At the r²SCAN+rVV10 level, tetragonal Bi2 Sn1 Y4 (I-42d) shows a magnitude of e²qQ/h at the Bi site of 176 MHz and a highest nuclear quadrupole resonance frequency of bismuth of 28.8 MHz. At the r2SCAN meta-GGA level, tetragonal Mn1 Pt12 Zn3 (P4/mmm) shows a mean Bader charge on manganese atoms of 1.13 e, a mean Bader charge on platinum atoms of -0.30 e and a mean Bader charge on zinc atoms of 0.81 e. According to r2SCAN meta-GGA, tetragonal Ba1 Li1 Pt1 (P4/nmm) has a volume of 24.5 Å3/atom. According to r²SCAN+rVV10, triclinic C11H16Cl2HgN4 (P-1) has a conduction-band effective mass at 17° from the a axis of 2.8 m_e, an electron mass 17° off the ab-plane normal of 3.6 m_e and an effective mass of electrons at an angle of 14° to the crystallographic b axis of 10 m_e. At the r²SCAN+rVV10 level, monoclinic B13 C1 N1 (P2_1/m) shows a mass density of 2.54 g/cc and an E_coh of 6.55 eV atom⁻¹. According to r²SCAN+rVV10, monoclinic F1 Rb1 Se2 Th1 (P2_1/m) has a mean Bader charge on rubidium atoms of 0.85 e, a mean Bader charge on thorium atoms of 2.39 e, a mean Bader charge on selenium atoms of -1.23 e and a mean Bader charge on fluorine atoms of -0.79 e. According to r²SCAN+rVV10 shifted to the HSE06 gap, AsSe (P212121) has a refractive index at 589 nm for light polarized along a of 3.90, an index of refraction along b at a wavelength of 589 nm of 4.29 and a refractive index along the c axis at 589 nm of 3.38. Experimentally, AsSe (amorphous) has a refractive index of 2.874 (film, at 632.8 nm, before light exposure) and a refractive index of 3.101 (film, at 632.8 nm, after halogen lamp exposure). According to DFT-LDA, the (11-20) surface of Be2Zn3Se5 (R3m) (7.7 Å film) has a computed minimum direct energy gap of 2.188 eV. According to optB88-vdW, orthorhombic Si6 V2 W1 (C222) has a computed energy gap of 0.00 eV. At the r²SCAN+rVV10 level, orthorhombic Sr2Sn(001) covered by TiO2(100) (P4_2/mnm) shows a work of separation of 1.30 J/m², a minimum atom–atom distance between film and substrate of 2.34 angstrom and an interfacial dipole of 2.79 eV. At the r2SCAN meta-GGA level, cubic Ba4 Bi3 Li1 O12 (Im-3m) shows an electric field gradient Vzz at Li of 0.00 ×10²¹ V/m², an electric field gradient Vzz at Ba of -3.22 ×10²¹ V/m², a Ba-site field-gradient asymmetry parameter of 0.00, a magnitude of e²qQ/h at the Ba site of 18.4 MHz, a highest nuclear quadrupole resonance frequency of barium of 9.20 MHz and an electric field gradient Vzz at Bi of -50.4 ×10²¹ V/m². According to LDA (VWN), VMoSiGe (Pmm2) has a density of states within about 0.2 eV of the Fermi energy of 0.672 states/eV per atom. According to r2SCAN meta-GGA, monoclinic O7 P2 Sb1 (P2_1) has a 2p-projected electron count per O site in the occupied bands of 4.8 and an O 2p-band center vs. VBM (occupied states) of -5.16 eV. At the r2SCAN meta-GGA level, orthorhombic C2 Ce1 Ru1 (Cmcm) shows a volume of 13.4 Å3/atom. At the r2SCAN meta-GGA level, orthorhombic Ga1 In5 Zr6 (Immm) shows an enthalpy of formation of -0.45 eV atom⁻¹. At the r²SCAN+rVV10 level, trigonal Cl6 K1 Nb1 Tl1 (P-31c) shows an energy above hull (E_hull) of 65 meV/atom, an E_coh of 3.65 eV atom⁻¹, a mass density of 3.35 g/cc and a formation energy with SOC of -1.642 eV atom⁻¹. According to r²SCAN+rVV10, at 300 K with vibrations, triclinic Sc5 Se7 (P-1) has a V(300 K) from r2SCAN with phonon contributions of 23.32 Å3/atom. At the r2SCAN meta-GGA level, Ga2SiF6 (Fm-3m) shows a dNN(Si–F) of 1.70 angstrom and a dNN(Ga–F) of 2.87 angstrom. At the r2SCAN meta-GGA level, hexagonal C1 Ga1 Ta1 Ti1 (P6_3mc) shows an Im ε_inter at ħω = 0.5 eV of 26, an Im ε_inter at ħω = 0.75 eV of 30, an Im ε_inter at ħω = 1 eV of 28, an Im ε_inter at ħω = 1.25 eV of 28, an Im ε_inter at ħω = 1.5 eV of 21 and an Im ε_inter at ħω = 2 eV of 18. At the r²SCAN+U level, α-NaCoO2 (at 300 K) shows a κL of 41 W/(m K), a κL (isotopically pure) of 41 W/(m K), a κL at 100 nm grain size of 27 W/(m K), a lattice thermal diffusivity of 13 mm²/s, a volumetric heat capacity at constant volume of 3.24 MJ/(m³ K) and an anharmonic linewidth/frequency (heat-capacity-weighted, %) of 0.79. In the lab, it shows a thermal conductivity of 37 W/(m K) (in the basal plane, 300 K). At the r2SCAN meta-GGA level, monoclinic Ge1 O5 Sn3 (P2_1) shows a RI for light linearly polarised in the direction θ = 35° (from z), φ = 180° (from x) of 2.308, a n (E ∥ b) of 2.343 and a RI for light linearly polarised in the direction θ = 55° (from z), φ = 0° (from x) of 2.385. According to MACE-MPA-0 (machine-learned potential), trigonal Co2 Ge1 Zn2 (P-3m1) (-0.8% uniaxial strain along [11-20]) has a lowest q = 0 optical phonon frequency ν_opt (minus sign if imaginary) of 114.8 cm^-1. At the HSEsol level, triclinic C8H7BrO2Ru (P-1) (at 6 GPa) shows a computed minimum direct energy gap of 3.584 eV. At the r2SCAN meta-GGA level, tetragonal Ag1 As2 La2 Mn1 O2 (P-4m2) shows a La 5d projected DOS at the Fermi level (states/eV per La atom) of 0.072, a La 4f projected DOS at the Fermi level (states/eV per La atom) of 0.029, a Mn 3d projected DOS at the Fermi level (states/eV per Mn atom) of 0.23, an Ag 4d projected DOS at the Fermi level (states/eV per Ag atom) of 0.14, an As 4s projected DOS at the Fermi level (states/eV per As atom) of 0.009 and an As 4p projected DOS at the Fermi level (states/eV per As atom) of 0.67.